Calculations on RbTlSb₂S₄ (C2) with HSE06 hybrid DFT (remark: doubtful: it relaxed to a cell whose proportions differ from the given one's by over 8%) yield a lowest zone-center optical phonon frequency (negative if imaginary) of 13.56 cm^-1.

Calculations on Si₄GeSn₃ (Cmm2) with DFT (PBEsol) yield a lowest zone-center optical phonon frequency (negative if imaginary) of 50.68 cm^-1.

With DFT (PBEsol), we obtain for InAlN₂ (P3m1) (at 2 GPa) a lowest zone-center optical phonon frequency (negative if imaginary) of 140.9 cm^-1, a mean phonon thermal conductivity κ_ph at a temperature of 300 K of 94.22 W/mK, a lattice contribution to the thermal conductivity normal to the c axis at room temperature of 102.6 W/mK, a lattice thermal conductivity in the c direction at room temperature of 77.47 W/mK and an average lattice thermal conductivity of the isotopically pure crystal at room temperature of 95.26 W/mK.

Calculations on AuSbO4 (I-4) with MACE-MPA-0 (machine-learned potential) (remark: doubtful: it relaxed to a cell whose proportions differ from the given one's by over 8%) yield a lowest zone-center optical phonon frequency (negative if imaginary) of 138.1 cm^-1.

Calculations on Ba₃In₂O₆ (I4/mmm) with DFT (PBEsol) yield a lowest zone-center optical phonon frequency (negative if imaginary) of 55.81 cm^-1, a relative permittivity ε_r (electronic contribution, averaged over directions) of 4.788 and a long-wavelength index of refraction (isotropic average) of 2.188.

With PET-OMat-S (machine-learned potential), we obtain for NbMoRh₂Al₄ (P4̄m2) a lowest zone-center optical phonon frequency (negative if imaginary) of 95.05 cm^-1.

With r2SCAN+D3(BJ), we obtain for InGaO₃ (Cmc2₁) (-0.75% uniaxial strain along [100]) a lowest zone-center optical phonon frequency (negative if imaginary) of 71.45 cm^-1.

Calculations on tetragonal zircon BiVO₄ with DFT (PBEsol) yield a lowest zone-center optical phonon frequency (negative if imaginary) of 70.10 cm^-1, a mean phonon thermal conductivity κ_ph at a temperature of 300 K of 2.356 W/mK, a lattice contribution to the thermal conductivity normal to the c axis at room temperature of 2.004 W/mK, a lattice thermal conductivity in the c direction at room temperature of 3.058 W/mK and an average lattice thermal conductivity of the isotopically pure crystal at room temperature of 2.357 W/mK. In the lab, BiVO4 (C2/c) shows a thermal conductivity of 1.74 W/(m K) (polycrystal, 96% dense, 295 K, laser flash diffusivity with DSC heat capacity).

Calculations on Cd₅S₃Se₂ (I4̄m2) (+2% uniaxial strain along [001], other dimensions held) with DFT (PBEsol) yield a lowest zone-center optical phonon frequency (negative if imaginary) of 36.81 cm^-1.

Calculations on KGaGeS₄ (I4̄) with r2SCAN+D3(BJ) yield a lowest zone-center optical phonon frequency (negative if imaginary) of 78.03 cm^-1, a relative permittivity ε_r (electronic contribution, averaged over directions) of 4.568, a long-wavelength index of refraction (isotropic average) of 2.137 and a birefringence n_∥ − n_⊥ relative to the optic axis of -0.068.

Calculations on Ag₂AsS₃ (Imm2) with HSE06 hybrid DFT (remark: doubtful: it relaxed to a cell whose proportions differ from the given one's by over 8%) yield a lowest zone-center optical phonon frequency (negative if imaginary) of 40.91 cm^-1.

Calculations on MgCd₃S₄ (R3m) (-4.5% biaxial strain in the (10-10) plane) with HISS yield a lowest zone-center optical phonon frequency (negative if imaginary) of 31.47 cm^-1.

With PET-OMat-S (machine-learned potential), we obtain for TaPd2 (Immm) (-0.75% uniaxial strain along [001]) a lowest zone-center optical phonon frequency (negative if imaginary) of 113.2 cm^-1.

Calculations on MgCdHg₂Se₄ (I4̄2m) (-1.6% uniaxial strain along [100]) with DFT (PBEsol) yield a lowest zone-center optical phonon frequency (negative if imaginary) of 23.15 cm^-1.

Calculations on Ca₄OS₃ (Pmn2₁) (+3.6% shear strain between [100] and [010]) with r2SCAN meta-GGA yield a lowest zone-center optical phonon frequency (negative if imaginary) of 44.13 cm^-1.

Calculations on LaYO2 (R-3m) with DFT (PBEsol) yield a lowest zone-center optical phonon frequency (negative if imaginary) of 93.80 cm^-1.

With r2SCAN meta-GGA, we obtain for Ag₂MgSnCl₆ (R3) a lowest zone-center optical phonon frequency (negative if imaginary) of 37.13 cm^-1, a relative permittivity ε_r (electronic contribution, averaged over directions) of 3.847, a long-wavelength index of refraction (isotropic average) of 1.961 and a birefringence n_∥ − n_⊥ relative to the optic axis of -0.028.

Calculations on ZnO (P6₃mc) (-1% biaxial strain in the (11-20) plane) with r2SCAN meta-GGA yield a lowest zone-center optical phonon frequency (negative if imaginary) of 29.71 cm^-1.

With DFT (PBEsol), we obtain for half-Heusler NbIrGe a lowest zone-center optical phonon frequency (negative if imaginary) of 199.7 cm^-1 and a birefringence n_∥ − n_⊥ relative to the optic axis of 0.000.

With MACE-MPA-0 (machine-learned potential), we obtain for Ba₂ZrTiN₄ (P4mm) (+2.4% biaxial strain in the (001) plane) a lowest zone-center optical phonon frequency (negative if imaginary) of 69.68 cm^-1.

Calculations on Nb₄N₂PAs (P6̄m2) with DFT (PBEsol) yield a lowest zone-center optical phonon frequency (negative if imaginary) of 99.62 cm^-1, an ab-plane electron-phonon resistivity at room temperature of 38.97 μΩ-cm, a c-axis resistivity due to electron-phonon scattering at room temperature of 70.91 μΩ-cm, a λ_ep of 1.004 and an electronic MFP λ_e (T = 300 K) of 2.770 nm.

With optB88-vdW, we obtain for AuAsTe (Cm) a lowest zone-center optical phonon frequency (negative if imaginary) of 50.31 cm^-1.

With CHGNet 0.3.0+D3(BJ) (machine-learned potential), we obtain for AlCl₃ (R3̄) a lowest zone-center optical phonon frequency (negative if imaginary) of 98.14 cm^-1.

Calculations on B19 WIr (-0.75% biaxial strain in the (010) plane) with vdW-DF2 yield a lowest zone-center optical phonon frequency (negative if imaginary) of 82.82 cm^-1.